{"compound": "lawrencite (iron(II) chloride)", "space_group": "No. 166", "method": "DFT (LDA)", "spin moment of Fe [μB]": 3.37, "lab value": "ordered moment 4.4 μB (hexagonal, for Fe, neutron diffraction)"}
{"compound": "gupeiite (triiron silicide)", "method": "r2SCANh", "spin moment of Fe [μB]": 2.77, "lab value": "ordered moment 2.3 μB (DO3, for Fe, B site, neutron diffraction)"}
{"compound": "delafossite copper(I) ferrite", "space_group": "No. 166", "method": "vdW-DF2", "spin moment of Fe [μB]": 3.56, "lab value": "ordered moment 4.4 μB (for Fe, by neutron diffraction)"}